1. hexagonal O8 Sn3 Zn2 in P63mc: DFT (r2SCAN) CV at 50 K 39 J/(mol K), CV at 100 K 99 J/(mol K), CV at 200 K 195 J/(mol K), CV at 298 K 248 J/(mol K), CV at 600 K 302 J/(mol K), CV at 1000 K 316 J/(mol K)
2. Ba4MnTa3O12 in Im-3m: r2SCAN+U E_hull 42 meV/atom, total DOS at the Fermi energy 0.17 per eV per atom, γ_bare 8.0 mJ/(mol K²), density ρ 7.97 g/cm3, heat of formation with spin-orbit effects included -3.223 eV atom⁻¹
3. NaMnSi2O6 in C2/c: harmonic phonons in HSE06 (with PBEsol+U's Born charges) HSE06 vibrational entropy S_vib at 298 K 149 J/(mol K), harmonic vibrational specific heat Cv at T = 298 K calculated with HSE06 166 J/(mol K), upper-to-lower edge frequency ratio of the lowest phonon band gap (HSE06, 1 if no gap) 1.03, maximum HSE06 phonon frequency at Γ (no NAC) 1039 cm-1, wavenumber of the largest imaginary mode at the HSE06 level (written as negative, 0 if absent) 0 cm-1, lowest zone-center optical phonon frequency (HSE06, imaginary shown as negative) 128 cm-1
4. a-Fe–Co–Zr–B (60 at.% Fe, 28 at.% Co, 6 at.% Zr and 6 at.% B): DFT (r2SCAN) (remark: a learned potential made the glass) S_vib(300 K) 3.46 k_B per atom, ZPE 39.4 meV/atom
5. a-Zr–Cu–Al (54 at.% Zr, 28 at.% Cu and 18 at.% Al): DFT (r2SCAN) (remark: a learned potential made the glass) S_vib(300 K) 4.21 k_B per atom, ZPE 30.2 meV/atom
6. tetragonal Pt1 Si11 Y16 in P-4: r2SCAN, harmonic upper-to-lower edge frequency ratio of the lowest phonon band gap (r2SCAN, 1 if no gap) 1.27, zero-point energy (r2SCAN) 32.1 meV/atom, phonon entropy at 298 K calculated with r2SCAN 930 J/(mol K)
7. cubic Ca1 O4 Sr3 in Pm-3m: DFT (r2SCAN) S_vib(50 K) 13.6 J/(mol K), S_vib(100 K) 58.4 J/(mol K), S_vib(200 K) 147.2 J/(mol K), S_vib(298 K) 213.6 J/(mol K), S_vib(600 K) 344.8 J/(mol K), S_vib(1000 K) 444.8 J/(mol K)
8. monoclinic B2 Cu2 S3 Se1 in C2: DFT (r2SCAN) CV at 50 K 29.6 J/(mol K), CV at 100 K 74.4 J/(mol K), CV at 200 K 131.2 J/(mol K), CV at 298 K 160.0 J/(mol K), CV at 600 K 187.2 J/(mol K), CV at 1000 K 195.2 J/(mol K)
9. cubic Bi2 Gd2 O7 in Fd-3m: DFT (r2SCAN) E_hull 117 meV/atom, E_coh 5.18 eV atom⁻¹, total DOS at the Fermi energy 0.49 per eV per atom, γ_bare 12.8 mJ/(mol K²), density ρ 8.65 g/cm3, heat of formation with spin-orbit effects included -2.135 eV atom⁻¹
10. tetragonal C1 Mg1 Ni2 Rh1 in P4/mmm: PBEsol+DMFT Sommerfeld coefficient 9.890 mJ/(mol K²)
11. orthorhombic As2 Pt3 in Ibam: DFT (r2SCAN) E_hull 59 meV/atom, E_coh 4.86 eV atom⁻¹, total DOS at the Fermi energy 0.26 per eV per atom, γ_bare 3.10 mJ/(mol K²), density ρ 14.46 g/cm3, heat of formation with spin-orbit effects included -0.271 eV atom⁻¹
12. Sc3Ru2Pt in P-3m1: DFT (r2SCAN) E_hull 0.0 meV/atom, E_coh 5.96 eV atom⁻¹, total DOS at the Fermi energy 0.42 per eV per atom, γ_bare 5.94 mJ/(mol K²), density ρ 8.87 g/cm3, heat of formation with spin-orbit effects included -0.895 eV atom⁻¹
13. TiV2WN2 in Imm2: PBEsol+DMFT Sommerfeld coefficient 13.140 mJ/(mol K²)
14. B33 ZrNi: DFT (r2SCAN) E_hull 0.0 meV/atom, E_coh 5.63 eV atom⁻¹, total DOS at the Fermi energy 0.49 per eV per atom, γ_bare 2.30 mJ/(mol K²), density ρ 7.52 g/cm3 [measured: cohesive energy 5.88 eV per atom (B33 (CrB type)), Sommerfeld coefficient 4 mJ/(mol K²) (CrB type)]
15. cubic Mg1 O8 Ti4 (0 0 1) in F-43m, 4.2 Å film: PBEsol+DMFT Sommerfeld coefficient 28.44 mJ/(mol K²)
16. cubic N1 Pd2 Zr4 in Fd-3m: DFT (r2SCAN) S_vib(50 K) 23.1 J/(mol K), S_vib(100 K) 77.0 J/(mol K), S_vib(200 K) 165.9 J/(mol K), S_vib(298 K) 227.5 J/(mol K), S_vib(600 K) 343.7 J/(mol K), S_vib(1000 K) 431.9 J/(mol K)
17. ThCr2Si2-type BaRu2As2: DFT (r2SCAN) EPC constant λ 0.22, relative contribution of the three lowest phonon branches to λ 31 %, superconducting critical temperature Tc 0.00 K, anisotropic Tc 0.00 K, renormalized Sommerfeld coefficient γ0(1 + λep) 4.8 mJ/(K² mol of formula units), D(EF) including both spins 0.34 per eV per atom [measured: Sommerfeld coefficient 4.9 mJ/(mol K²) (below 8 K, from the heat capacity, on a polycrystal)]
18. tetragonal In3 Pd12 Y1 in P4/mmm: DFT (r2SCAN) E_hull 23 meV/atom, E_coh 4.36 eV atom⁻¹, total DOS at the Fermi energy 0.66 per eV per atom, γ_bare 24.8 mJ/(mol K²), density ρ 10.89 g/cm3
19. cubic Cu4 Rh1 Y1 in F-43m: DFT (r2SCAN) E_hull 57 meV/atom, E_coh 4.45 eV atom⁻¹, total DOS at the Fermi energy 0.57 per eV per atom, γ_bare 7.98 mJ/(mol K²), density ρ 8.74 g/cm3
20. tetragonal Cr1 Cu3 Pt12 in P4/mmm: DFT (r2SCAN) E_hull 3 meV/atom, E_coh 5.40 eV atom⁻¹, total DOS at the Fermi energy 0.91 per eV per atom, γ_bare 34.4 mJ/(mol K²), density ρ 18.46 g/cm3, heat of formation with spin-orbit effects included -0.174 eV atom⁻¹
21. MnFeSb6 in C2/m: r2SCAN+rVV10 E_hull 36 meV/atom, E_coh 3.17 eV atom⁻¹, total DOS at the Fermi energy 0.016 per eV per atom, γ_bare 0.32 mJ/(mol K²), density ρ 7.06 g/cm3, heat of formation with spin-orbit effects included -0.021 eV atom⁻¹
22. Hf2NbSb in P4/mmm: DFT (r2SCAN) E_hull 31 meV/atom, E_coh 5.81 eV atom⁻¹, total DOS at the Fermi energy 0.58 per eV per atom, γ_bare 5.44 mJ/(mol K²), density ρ 11.5 g/cm3, heat of formation with spin-orbit effects included -0.384 eV atom⁻¹
23. rhombohedral Ni2 Te3 in R-3m: r2SCAN+rVV10 E_hull 31 meV/atom, E_coh 3.67 eV atom⁻¹, total DOS at the Fermi energy 0.53 per eV per atom, γ_bare 6.20 mJ/(mol K²), density ρ 7.76 g/cm3, heat of formation with spin-orbit effects included -0.200 eV atom⁻¹ [measured: NiTe1.5 (alloy): density 7.87 g/cm³ (powder, X-ray density)]
24. Ta2VPd9 in P4/mmm: DFT (r2SCAN) E_hull 41 meV/atom, E_coh 5.17 eV atom⁻¹, total DOS at the Fermi energy 0.22 per eV per atom, γ_bare 6.2 mJ/(mol K²), density ρ 12.5 g/cm3, heat of formation with spin-orbit effects included -0.379 eV atom⁻¹
25. monoclinic Mn1 Ni1 Se4 in P2/m: r2SCAN+rVV10 E_hull 35 meV/atom, E_coh 3.68 eV atom⁻¹, total DOS at the Fermi energy 0.31 per eV per atom, γ_bare 4.32 mJ/(mol K²), density ρ 6.08 g/cm3
26. monoclinic Ge3 O8 Sn1 in P2/m: DFT (r2SCAN) softest optical mode frequency at q = 0 (negative if unstable) 142.1 cm-1, mean coefficient of linear thermal expansion at room temperature 4.441 10⁻⁶/K, Gruneisen gamma at room temperature 1.096, molar heat capacity at constant pressure and 300 K 209.3 J/(mol K), entropy at 298.15 K 178.0 J/(mol K)
27. tetragonal Ag4 O5 Te1 in I4/m: DFT (r2SCAN) CV at 50 K 76 J/(mol K), CV at 100 K 128 J/(mol K), CV at 200 K 184 J/(mol K), CV at 298 K 211 J/(mol K), CV at 600 K 238 J/(mol K), CV at 1000 K 245 J/(mol K)
28. orthorhombic Cu1 Zr1 in Pnma: DFT (r2SCAN) E_hull 15 meV/atom, E_coh 4.94 eV atom⁻¹, total DOS at the Fermi energy 0.60 per eV per atom, γ_bare 2.82 mJ/(mol K²), density ρ 7.39 g/cm3 [measured: Cu1 Zr1 (amorphous): density 7.3 g/cm³ (metallic glass)]
29. Mg2CrTiN4 in P2/m: DFT (r2SCAN) E_hull 24 meV/atom, E_coh 5.04 eV atom⁻¹, total DOS at the Fermi energy 0.16 per eV per atom, γ_bare 2.96 mJ/(mol K²), density ρ 4.48 g/cm3
30. Li3Cr2HfS6 in C2/m: DFT (r2SCAN) E_hull 33 meV/atom, E_coh 4.40 eV atom⁻¹, total DOS at the Fermi energy 0.42 per eV per atom, γ_bare 11.9 mJ/(mol K²), density ρ 4.08 g/cm3, heat of formation with spin-orbit effects included -1.418 eV atom⁻¹
31. orthorhombic B2 Cr1 Re1 in Amm2: PBEsol+DMFT Sommerfeld coefficient 7.368 mJ/(mol K²)
32. L12 Ni3Ge in Pm-3m: PBEsol+DMFT Sommerfeld coefficient 7.784 mJ/(mol K²)